Simulation summary

| compound | space group | case | measured | method | remark | result |
|---|---|---|---|---|---|---|
| hafnium zirconium oxide (Hf7ZrO16) | P1 | - | - | r2SCAN | - | slope of Eg(T) at T = 300 K -0.77 meV/K; energy gap shift due to zero-point motion -552 meV; band-gap renormalisation ΔEg at T = 300 K -672 meV; band gap shift ΔEg at 300 K relative to 0 K -120 meV; average ion-clamped dielectric constant 4.70 |
| rubidium thallium telluride (Rb2Tl2Te3) | C2/m | - | - | r²SCAN+rVV10 | - | ε2 at 3 eV excluding the intraband (Drude) term 4.3; ε2 at 5 eV excluding the intraband (Drude) term 6.9 |
| Ga2Ge2O7 | P21/c | - | - | HSE06 | - | theoretical energy band gap 4.55 eV |
| Ca2Ge7O16 | P-4b2 | at 300 K | - | r2SCAN | - | median mean free path of heat-carrying phonons 9.5 nm; thermal-conductivity-weighted median phonon group velocity 2.2 km/s; median heat-carrier lifetime 4.5 ps |
| Li3CmAs2 | P-3m1 | - | - | r2SCAN | - | average volume of lithium atoms by Bader partitioning 3.6 Å3; average Bader volume of Cm 21.5 Å3; average volume of arsenic atoms by Bader partitioning 38.0 Å3 |
| zinc-blende AlP | F-43m | Al 2p core level, reference: aluminium, in space group 225 | - | r2SCAN | - | EB measured from E_VBM 72.36 eV; XPS binding energy shift -0.34 eV; initial-state contribution to the core-level shift -1.17 eV; relaxation contribution to the binding energy shift 0.82 eV |
| intermetallic Ca5Au4Al | P4/mmm | on the lattice of Ca5Au4In | - | PBEsol | - | density of states within about 0.2 eV of the Fermi energy 0.696 states/eV per atom |
| intermetallic MgTiCu4 | P4/mmm | - | - | r2SCAN | metallic, and in good metals electrons carry most of the heat | K/μ 3.28; longitudinal sound velocity 4.91 km/s; shear-wave speed cs 2.29 km/s; vm 2.57 km/s; Debye temp. 322 K; minimum lattice thermal conductivity 0.93 W m-1 K-1 |
| intermetallic HfIrGa | P-62m | - | - | r2SCAN | - | zz component of the Ga electric-field-gradient tensor in its principal axis system 6.33 ×10²¹ V/m²; EFG asymmetry (Ga) 0.04 |
| La4P2SeCl | P2/m | - | - | r²SCAN+rVV10 | - | 450 nm reflectance 22 %; 550 nm reflectance 12 %; 633 nm reflectance 9 %; 650 nm reflectance 14 % |
| lanthanum silver oxide (LaAg2O4) | C2/c | - | - | r2SCAN | - | energy above the convex hull 0.0 meV per atom; cohesive energy 4.49 eV per atom; mass per unit volume 7.20 g/cc |
| intermetallic CaLaIr | Pnma | - | - | r2SCAN | - | zz component of the Ca electric-field-gradient tensor in its principal axis system 0.97 ×10²¹ V/m²; EFG asymmetry (Ca) 0.93; magnitude of the Ca quadrupole coupling constant 0.959 MHz; Ca NQR frequency ν_NQR (highest line) 0.186 MHz; zz component of the La electric-field-gradient tensor in its principal axis system -6.30 ×10²¹ V/m²; EFG asymmetry (La) 0.89 |
| zirconium iridium boride (ZrIr3B4) | P63/m | - | - | r2SCAN | - | density of states within about 0.4 eV of the Fermi energy 0.259 states/eV per atom |
| strontium zinc oxide (SrZn2O3) | Immm | F(O), site 2c at 0.5 0.5 0 | - | r²SCAN with HSE06 band edges | - | (+1/0) defect level above the top of the valence band 2.97 eV; (+1/0) defect level below the bottom of the conduction band 0.01 eV |
| intermetallic Fe3Ir4Al8 | Pm-3m | - | - | r2SCAN | - | mass per unit volume 9.51 g/cc |
| tetragonal CuAlSe2(110) on top of cubic AlAs(110) | - | - | - | HSE06 | - | barrier height for holes going from the film to the substrate -0.21 eV |
| Hf2ON2 | C2/c | - | - | r2SCAN | - | energy separation ΔE to the next valence band 0.00 eV |
| intermetallic Mo2CoNi | Pmm2 | - | - | r2SCAN | - | zz component of the Co electric-field-gradient tensor in its principal axis system 0.95 ×10²¹ V/m²; EFG asymmetry (Co) 0.77; magnitude of the Co quadrupole coupling constant 9.63 MHz; Co NQR frequency ν_NQR (highest line) 1.93 MHz; zz component of the Ni electric-field-gradient tensor in its principal axis system -1.25 ×10²¹ V/m²; EFG asymmetry (Ni) 0.65 |
| RbNa2VO4 | I-42m | on the lattice of KNa2VO4 | - | PBEsol | doubtful | mh* (harmonic average over directions) 3.248 m0 |
| (VO)2F4·3H2O | C2/c | - | - | r²SCAN+U+rVV10 | - | theoretical lowest direct bandgap 2.76 eV |
| potassium manganese molybdenum oxide (K4MnMo4O15) | P-3 | - | - | r²SCAN+U shifted to the HSE06 gap | - | real part of the refractive index at 589 nm with the electric field perpendicular to c 1.98; refractive index along the c axis at 589 nm 1.92 |
| Ba3SrAs2N | Immm | - | - | r²SCAN+rVV10 | metallic, and in good metals electrons carry most of the heat | K/μ 1.76; longitudinal sound velocity 3.74 km/s; shear-wave speed cs 2.13 km/s; vm 2.37 km/s; Debye temp. 224 K; minimum lattice thermal conductivity 0.45 W m-1 K-1 |
| scandium copper vanadium oxide (ScCuV2O7) | C2 | - | - | HSE06 | - | volume 13.0 Å³/atom |
| Na2BaP2O7 | R32 | - | - | r2SCAN | - | theoretical energy band gap 4.69 eV |
| intermetallic Fe5GaAl2 | I4/mmm | - | - | r2SCAN | - | absorption cross section per particle volume (C_abs/V) for a small sphere immersed in water, 400 to 700 nm 19 μm²/μm³; absorption cross section per particle volume (C_abs/V) for a small sphere immersed in water, 700 to 1350 nm 6.7 μm²/μm³ |
| intermetallic SrSc4Pt5 | P4/mmm | - | - | r2SCAN | - | average volume of strontium atoms by Bader partitioning 17.9 Å3; average volume of scandium atoms by Bader partitioning 10.0 Å3; average volume of platinum atoms by Bader partitioning 26.3 Å3 |
| intermetallic Rh5Pt3 | P4/mmm | - | - | r2SCAN | - | formation energy per atom -0.02 eV per atom |
| Zn11Cr4TiN16 | P-4 | double counting: following, bands: pbesol, kelvin: 600 | - | PBEsol+DMFT at 600 K | - | magnetic-ion PDOS normalized to the total DOS at the poorer DMFT gap edge (0 when the gap is absent or determined by a wide band) 0.00 % |
| Ca2RhCuIn | Imm2 | (011) surface, ending in Cu over Ca and, on the other side, ending in In over Rh | - | r2SCAN | - | surface energy averaged over both terminations 0.90 J m⁻²; average isotropic surface stress (positive = tensile) 0.7 N/m |
| rhombohedral LaCuO3 | - | -2.4% uniaxial strain along [0001] | unstrained LaCuO3 (R-3c): volume = 11.54 Å³/atom (diffraction) | PBEsol | - | volume 11.2 Å³/atom |
| silver copper chloride (Ag5CuCl8) | I-4 | - | - | r²SCAN+U+rVV10 | - | total magnetic moment per atom 0.12 μB/atom |
| BaTe3O8 | C2/c | - | - | r2SCAN | - | theoretical energy band gap 3.24 eV |